Cd4Te3Se in Pmm2 by r2SCAN+rVV10 → phonon contribution to the entropy (T = 50 K) 84.0 J/(mol K), phonon contribution to the entropy (T = 100 K) 176.0 J/(mol K), phonon contribution to the entropy (T = 200 K) 298.4 J/(mol K), phonon contribution to the entropy (T = 298 K) 375.2 J/(mol K), phonon contribution to the entropy (T = 600 K) 512.0 J/(mol K), phonon contribution to the entropy (T = 1000 K) 613.6 J/(mol K)
TiRh$_{2}$Pt$_{5}$BeSi in I4mm, No. 107 by a learned potential, harmonic, at constant volume, without any electrons' part, on a structure that the potential relaxed and DFT didn't → constant-volume heat capacity C$_{V}$ at 298 K (MLIP, harmonic approximation) 226 J/(mol K)
MgNi$_{11}$ in C2/m, No. 12 by r²SCAN → formation energy relative to the convex hull 43 meV/atom, E$_{coh}$ per atom 4.41 eV per atom, DOS at E$_{F}$ 0.96 per eV per atom, bare linear specific-heat coefficient γ$_{b}$ 27.0 mJ/(mol K²), density 8.53 g/cm3
monoclinic HfO2 in P21/c by r²SCAN → frequency of the lowest Γ-point optical mode (negative values denote imaginary frequencies) 116.0 cm-1, linear CTE α$_{avg}$ (300 K) 5.450 ppm/K, mode-averaged Grüneisen parameter at T = 300 K 1.217, C$_{p}$ at 300 K 56.34 J/(mol K), entropy at 298.15 K 54.18 J/(mol K) [measured: linear thermal expansion coefficient 6.3 10⁻⁶/K (monoclinic, ceramic, mean value up to 1200 °C), heat capacity 60.3 J/(mol K) (298.15 K, evaluated compilation), standard entropy 14.18 cal/(mol K) (monoclinic, 298 K)]
gallium orthotantalate (GaTaO$_{4}$) in Pna2$_{1}$, No. 33 by r²SCAN → phonon contribution to the entropy (T = 50 K) 6.0 J/(mol K), phonon contribution to the entropy (T = 100 K) 24.6 J/(mol K), phonon contribution to the entropy (T = 200 K) 68.4 J/(mol K), phonon contribution to the entropy (T = 298 K) 108.0 J/(mol K), phonon contribution to the entropy (T = 600 K) 195.6 J/(mol K), phonon contribution to the entropy (T = 1000 K) 268.2 J/(mol K)
CeYPt$_{2}$ in Amm2, No. 38 by r²SCAN → formation energy relative to the convex hull 7 meV/atom, E$_{coh}$ per atom 6.14 eV per atom, DOS at E$_{F}$ 0.92 per eV per atom, bare linear specific-heat coefficient γ$_{b}$ 8.72 mJ/(mol K²), density 11.19 g/cm3, spin-orbit-corrected formation energy per atom -1.242 eV per atom
BaCa$_{2}$Ga$_{2}$Al$_{3}$ in P6$_{3}$/mmc, No. 194 by r²SCAN → formation energy relative to the convex hull 0.0 meV/atom, E$_{coh}$ per atom 3.31 eV per atom, DOS at E$_{F}$ 0.31 per eV per atom, bare linear specific-heat coefficient γ$_{b}$ 5.84 mJ/(mol K²), density 3.75 g/cm3
Ca$_{4}$IrGa in C2/c, No. 15 by r²SCAN → formation energy relative to the convex hull 26 meV/atom, E$_{coh}$ per atom 3.43 eV per atom, DOS at E$_{F}$ 0.37 per eV per atom, bare linear specific-heat coefficient γ$_{b}$ 5.22 mJ/(mol K²), density 4.13 g/cm3, spin-orbit-corrected formation energy per atom -0.372 eV per atom
CaNiSnGe2 in I4mm by PBEsol+DMFT → Sommerfeld coefficient 4.825 mJ/(mol K²)
molybdenum monophosphide (MoP) in P6$_{3}$/mmc, No. 194 by PBEsol+DMFT → Sommerfeld coefficient 2.282 mJ/(mol K²) [measured: MoP (P-6m2): Sommerfeld coefficient 2.38 mJ/(mol K²) (from the heat capacity, on a single crystal)]
catangasite (Ca$_{3}$Ga$_{3}$TaSi$_{2}$O$_{14}$) by r²SCAN → phonon contribution to the entropy (T = 50 K) 37 J/(mol K), phonon contribution to the entropy (T = 100 K) 120 J/(mol K), phonon contribution to the entropy (T = 200 K) 292 J/(mol K), phonon contribution to the entropy (T = 298 K) 439 J/(mol K), phonon contribution to the entropy (T = 600 K) 768 J/(mol K), phonon contribution to the entropy (T = 1000 K) 1042 J/(mol K)
PdAuZn$_{2}$ in Fm$\bar{3}$m, No. 225 by r²SCAN → formation energy relative to the convex hull 9 meV/atom, E$_{coh}$ per atom 3.02 eV per atom, DOS at E$_{F}$ 0.29 per eV per atom, bare linear specific-heat coefficient γ$_{b}$ 2.76 mJ/(mol K²), density 12.24 g/cm3, spin-orbit-corrected formation energy per atom -0.411 eV per atom
copper (Cu) by r²SCAN → electron-phonon interaction constant λ$_{el}$-ph 0.13, superconducting transition temperature 0.00 K, superconducting Tc from anisotropic theory 0.00 K, electronic heat capacity coefficient renormalised by electron-phonon coupling 0.76 mJ/(K² mol of formula units), spin-summed Fermi-level DOS 0.29 per eV per atom, plasma frequency 9.3 eV [measured: electron–phonon coupling constant 0.13 (tunnelling), Sommerfeld coefficient 0.695 mJ/(mol K²) (critically evaluated literature value), plasma energy 8.8 eV (Drude fit to optical data)]
Sr$_{3}$Ir$_{2}$Ga$_{3}$ in Cmcm, No. 63 by r²SCAN → formation energy relative to the convex hull 21 meV/atom, E$_{coh}$ per atom 4.08 eV per atom, DOS at E$_{F}$ 0.62 per eV per atom, bare linear specific-heat coefficient γ$_{b}$ 11.60 mJ/(mol K²), density 7.30 g/cm3, spin-orbit-corrected formation energy per atom -0.553 eV per atom
(110)-oriented CrMn$_{2}$Al surface in P4/mmm, No. 123, t$_{film}$ = 4.0 Å by PBEsol+DMFT → Sommerfeld coefficient 64.52 mJ/(mol K²)
ScMg4Pt15 in P4/mmm by r²SCAN → formation energy relative to the convex hull 2 meV/atom, E$_{coh}$ per atom 5.53 eV per atom, DOS at E$_{F}$ 0.87 per eV per atom, bare linear specific-heat coefficient γ$_{b}$ 41.0 mJ/(mol K²), density 16.69 g/cm3, spin-orbit-corrected formation energy per atom -0.694 eV per atom
amorphous In$_{0.83}$Sn$_{0.17}$O$_{1.58}$ by r2SCAN+rVV10 (remark: a learned potential made the glass) → S$_{vib}$(300 K) 2.65 k_B per atom, zero-point vibrational energy 61.4 meV/atom
TiVPtS$_{6}$ in Cm, No. 8, constrained to the TiVPtSe$_{6}$ lattice by PBEsol+DMFT → Sommerfeld coefficient 47.295 mJ/(mol K²)
Na7Sr8Mg9 in P-3m1 by r2SCAN, harmonic, at constant volume → lattice specific heat at 298 K in the harmonic approximation (r2SCAN) 581 J/(mol K)
YPd$_{4}$Zn$_{3}$ in R$\bar{3}$m, No. 166 by r²SCAN → formation energy relative to the convex hull 62 meV/atom, E$_{coh}$ per atom 3.76 eV per atom, DOS at E$_{F}$ 0.41 per eV per atom, bare linear specific-heat coefficient γ$_{b}$ 7.76 mJ/(mol K²), density 9.22 g/cm3
LaIrPd in Imma, No. 74 by r²SCAN → formation energy relative to the convex hull 64 meV/atom, E$_{coh}$ per atom 5.81 eV per atom, DOS at E$_{F}$ 0.59 per eV per atom, bare linear specific-heat coefficient γ$_{b}$ 4.20 mJ/(mol K²), density 12.53 g/cm3, spin-orbit-corrected formation energy per atom -0.753 eV per atom
Ag$_{3}$In in C2/m, No. 12 by r²SCAN → formation energy relative to the convex hull 25 meV/atom, E$_{coh}$ per atom 2.78 eV per atom, DOS at E$_{F}$ 0.27 per eV per atom, bare linear specific-heat coefficient γ$_{b}$ 2.52 mJ/(mol K²), density 9.87 g/cm3
Ni–W glass (50 at.% Ni and 50 at.% W) by r²SCAN (remark: a learned potential made the glass) → S$_{vib}$(300 K) 4.11 k_B per atom, zero-point vibrational energy 31.2 meV/atom
ScCoNi4 in F-43m by r2SCAN, harmonic, at constant volume → lattice specific heat at 298 K in the harmonic approximation (r2SCAN) 138.6 J/(mol K)